Compound  Symmetry  Case  Functional  Remark  Result  measured
C8H16Au2N8Pt  P-1  -  r2SCAN+rVV10  -  electron mass (at 4° from a) 0.20 m_e; electron mass (at 4° from the normal to the ac plane) 1.8 m_e  -
B1 holmium mononitride  -  at the r2SCAN geometry  r2SCANh  4f levels left out  calculated least direct gap 1.38 eV  HoN (Fm-3m): smallest direct gap = 1.48 eV (film, optical spectroscopy)
Ge–Se–S glass (5 at.% Ge, 24 at.% Se and 71 at.% S)  -  -  r2SCAN with HSE06's shift  a learned potential made the glass  refractive index at 1550 nm 2.134  -
Y3Ni7Cu2  R-3m  -  r²SCAN  -  resistivity times mean free path along worst axis 18.7 ×10⁻¹⁶ Ω m²  -
Hg4SeS3  Pmn21  -  r2SCAN+rVV10  -  bulk over shear modulus 4.45; longitudinal sound speed 3.09 km/s; transverse sound speed 1.29 km/s; mean sound speed 1.45 km/s; Debye temperature 145 K; minimum lattice thermal conductivity 0.36 W/(m K)  -
CsCuO2  Cmcm  300 K  r²SCAN  -  lattice thermal conductivity within one 100 nm grain (a) 0.75 W/(m K); lattice thermal conductivity within one 100 nm grain (b) 0.86 W/(m K); lattice thermal conductivity within one 100 nm grain (c) 11 W/(m K)  -
Mg3NiO4  Pm-3m  Mg 2p3/2  HSE  -  binding energy from the valence band top 47.10 eV  -
NbFePt3  C2/c  -  r²SCAN  -  formation energy -0.54 eV per atom  -
vanadium ditelluride (VTe2)  P-3m1  -  PBEsol+DMFT  -  largest lasting moment of a d shell in the paramagnet 1.239 μB; largest instantaneous moment of a d shell 2.210 μB; mass enhancement of the quasiparticles 2.251  -
R-3m SrSn2As2(0001) on R-3m Bi2Te3(0001)  -  -  r2SCAN+rVV10  -  shortest distance across 3.48 Å  -
AgMnTe2  P2_1/m  -  r2SCAN+rVV10  -  elastic constant (C44) 12.4 GPa; elastic constant (C55) 15.7 GPa; elastic constant (C66) 16.0 GPa; elastic constant (C15) 12.8 GPa; elastic constant (C25) 1.7 GPa; elastic constant (C35) 8.3 GPa  -
Cr8Ir  I4/mmm  -  GGA-PBEsol  -  formation energy 0.03 eV per atom  -
LaPd2Sn2  I4/mmm  -  r²SCAN  -  states at the Fermi level per eV per atom of its element (La 5d) 0.87; states at the Fermi level per eV per atom of its element (La 4f) 0.086; states at the Fermi level per eV per atom of its element (Pd 4d) 0.27; states at the Fermi level per eV per atom of its element (Sn 5s) 0.052; states at the Fermi level per eV per atom of its element (Sn 5p) 0.39  -
InGa5(OH)6F12  P-3  -  HSE  -  calculated least direct gap 5.39 eV; calculated band gap with spin-orbit coupling 5.38 eV  -
MgB2GeN4  I-42m  +2.4% uniaxial strain along [100]  MACE-MPA-0 (machine-learned potential)  -  volume 8.7 Å³ per atom  -
Na4BaCu3F12  Im-3  -  HSE  -  calculated band gap 5.49 eV  -